Calculated properties

Q: What does DFT-HSE06 give for AgCu4Dy (I-4m2)?
A: The computed Eg is 0.00 eV.

Q: What does DFT-PBEsol give for rutile MgF2 (P42/mnm) (started as Pnnm)?
A: The computed Eg is 6.92 eV.
In the lab, it shows a band gap of 12.4 eV (reflectance).